compound, space group, case, functional, remark, result, measured
HfLa2N2Se2, I4/mmm, -, r2SCAN + SOC, "The undoped crystal's own electrons and holes change the coefficient by 10 μV/K or more up to 10¹⁸ per cm³ at 900 K, and the second set's often at heavier doping and lower temperature too. Those values hang on the gap, and on giving electrons and holes the same relaxation time. r2SCAN usually makes a gap too narrow. HSE06 gives these bands a gap of 1.59 eV", undoped thermopower S at 600 K with relaxation time inversely proportional to the DOS 226 μV/K; undoped thermopower S at 900 K with relaxation time inversely proportional to the DOS 111 μV/K, -
AlInN2, I-42d, substitutional Ni on the In site, r2SCAN with HSE06 band edges, -, emission linewidth at 300 K for electron capture by the +1 charge state 0.43 eV, -
Be2SnSiP4, I-4, -, DFT (r2SCAN), -, temperature derivative of the energy gap at 300 K -0.26 meV/K; band gap ZPR -75 meV; vibrational correction to the energy gap at 300 K including zero-point motion -122 meV; thermal shift of the energy gap on going from 0 to 300 K -47 meV; directionally averaged high-frequency permittivity 9.30, -
elpasolite Cs2LiYCl6, Fm-3m, -, r2SCAN+rVV10, -, specific heat capacity at constant volume c_V (T = 298 K) 0.415 kJ/(kg K), -
Ga4Cu3Ca, P4/mmm, -, DFT (r2SCAN), -, absorption cross section per unit volume of a small sphere in water from 400 to 700 nm 17 μm²/μm³; absorption cross section per unit volume of a small sphere in water from 700 to 1350 nm 2.5 μm²/μm³, -
MoSnSr2O6, P21/c, -, DFT (r2SCAN), -, K_0 169 GPa, -
Ga5PtRh4, P4/mmm, -, DFT (r2SCAN), -, C11 298 GPa; C12 127 GPa; C13 193 GPa; C33 220 GPa; C44 50.3 GPa; C66 64.0 GPa, -
hexagonal diamond Si, P63/mmc, "V substituting for Si, 1 in 36", PET-OMat-S (machine-learned potential), -, substitutional energy 2.66 eV, -
hexagonal nickel antimonide (0001)/NaCl-type thulium nitride (100) stack, -, -, r2SCAN+rVV10, -, minimum interfacial distance 1.90 angstrom; potential step due to the interface dipole 1.42 eV, -
Hg3KCs4F12, Im-3m, -, DFT (r2SCAN), -, E_form -2.30 eV atom⁻¹, -
hexagonal palladium monotelluride (0001)/trigonal Mg3Nb6O11(10-10) stack, -, -, r2SCAN+rVV10, -, minimum interfacial distance 2.18 angstrom, -
BaSi2O2N2, Cmc21, -, DFT (r2SCAN), signs depend on the cell's orientation, purely electronic Pockels coefficient r42 -0.18 pm/V; purely electronic Pockels coefficient r51 -0.47 pm/V; purely electronic Pockels coefficient r13 -0.49 pm/V; purely electronic Pockels coefficient r33 0.18 pm/V; purely electronic Pockels coefficient r23 -0.19 pm/V, -
NpNaRb2O4, P2/m, -, r2SCAN+U, -, absolute local spin moment on Np including SOC 1.63 Bohr magnetons; total spin magnetization with SOC 1.90 μB per formula unit, -
NbYN2, P63/mmc, conduction-band electrons, HSE06 + SOC, -, Seebeck coefficient S at T = 900 K and doping concentration 1e+19 cm⁻³ -234 μV/K; Seebeck coefficient S at T = 900 K and doping concentration 1e+20 cm⁻³ -229 μV/K; Seebeck coefficient S at T = 900 K and doping concentration 1e+21 cm⁻³ -106 μV/K, -
CsK2LiCl4, Cmcm, -, r2SCAN+rVV10, -, energy above the convex hull 17 meV per atom; cohesive energy E_c 3.43 eV atom⁻¹; density ρ 2.47 g/cm³, -
Pd6ScY5, Immm, -, DFT (r2SCAN), -, shortest Sc–Pd bond length 2.88 angstrom; shortest Y–Pd bond length 2.94 angstrom, -
OsGdRa2O6, Fm-3m, -, DFT (r2SCAN), -, valence-band separation E_v1 − E_v2 within the VBM spin channel 0.27 eV, -
SnIBr, P3m1, -, r2SCAN+rVV10 shifted to the HSE06 gap, -, theoretical excess of the optical onset over the energy gap 0.23 eV; direct absorption onset at α = 10 μm⁻¹ 3.14 eV; coefficient of direct absorption for 589 nm light 0.00 per μm; photovoltaic efficiency limit of a 0.5 μm film from direct optical transitions 7.6 %, -
FeCoSe2, P-4m2, -, r2SCAN+rVV10, -, energy above the convex hull 36 meV per atom; cohesive energy E_c 4.15 eV atom⁻¹; density ρ 5.59 g/cm³, -
AlZn2LaSi, Imm2, -, DFT (r2SCAN), -, density of states at the Fermi level 0.24 per eV per atom, -
TiO2-II, Pbcn, "La substituting for Ti, 1 in 8", SCAN0, -, theoretical widest DOS gap near the Fermi level E_F 2.237 eV; total spin moment m_s of the cell 1 Bohr magnetons; largest atomic spin magnetic moment 0.445 Bohr magnetons, "TiO2 (Pbcn): band gap 3.18 eV (powder, nanostructure, valence-loss EELS and UV-VIS diffuse reflectance)"
BaTeSe3, Pnma, -, hybrid DFT (HSE06), -, theoretical minimum direct energy gap 2.02 eV; theoretical SOC-corrected band gap 1.82 eV; theoretical E_g^dir (with SOC) 1.95 eV, -
Pd2Ni2Hf3As4, Pm, -, hybrid DFT (HSE06), -, theoretical band-gap energy 0.00 eV, -
single-layer gallium(II) sulfide/1T-TaS2, -, -, r2SCAN+rVV10, -, unrelaxed separation energy per unit area 0.250 J m⁻²; interface distance d 3.329 angstrom; work function Φ of the contact 5.204 eV, -
Al4ZnNi2Zr, I4/mmm, -, DFT (r2SCAN), -, K_0 130 GPa, -
AgCrF6, P-1, -, r2SCAN+U+rVV10, -, energy above the convex hull 0.0 meV per atom; density ρ 4.59 g/cm³, -
HoLiSe2, R-3m, -, r2SCAN shifted to the HSE06 gap, 4f levels left out, theoretical excess of the optical onset over the energy gap 1.28 eV; direct absorption onset at α = 10 μm⁻¹ 3.69 eV; coefficient of direct absorption for 589 nm light 0.00 per μm; photovoltaic efficiency limit of a 0.5 μm film from direct optical transitions 0.4 %, -
Sr2OCN2, R-3m, hole carriers, r2SCAN + SOC, -, Seebeck coefficient S at T = 900 K and doping concentration 1e+18 cm⁻³ 820 μV/K; Seebeck coefficient S at T = 900 K and doping concentration 1e+19 cm⁻³ 622 μV/K; Seebeck coefficient S at T = 900 K and doping concentration 1e+20 cm⁻³ 424 μV/K; Seebeck coefficient S at T = 900 K and doping concentration 1e+21 cm⁻³ 232 μV/K, -
Ti4Fe2IrRh, P4/mmm, 1 + 1 superlattice, DFT (PBEsol), -, average DOS within approximately ±0.4 eV of the Fermi level 0.812 states/eV per atom; degree of spin polarisation around E_F 32.11 %; largest atomic spin magnetic moment 1.105 Bohr magnetons; magnetocrystalline anisotropy K per atom (K > 0 for an easy axis) -0.004 meV per atom; K_MCA (> 0 for an easy axis) -0.043 MJ/m³; orbital magnetic moment of the most magnetic element 0.008 Bohr magnetons, -
SnFe6V, P4/mmm, -, r2SCAN + SOC, -, m_orb(V) for M ∥ c -0.024 Bohr magnetons; m_orb(Sn) for M ∥ c 0.002 Bohr magnetons; vanadium orbital moment m_orb for S ∥ a -0.027 Bohr magnetons; tin orbital moment m_orb for S ∥ a 0.002 Bohr magnetons, -
Ca2La4Ni3N6, I4/mmm, -, DFT (r2SCAN), -, density ρ 5.91 g/cm³; decomposition energy ΔE_d (compound minus competing phases) 24 meV per atom; cohesive energy E_c 5.28 eV atom⁻¹; Fermi-level density of states 0.12 per eV per atom, -
Ni3Co5Pt2, P3m1, -, WC, -, magnetic moment 1.15 Bohr magnetons per atom, -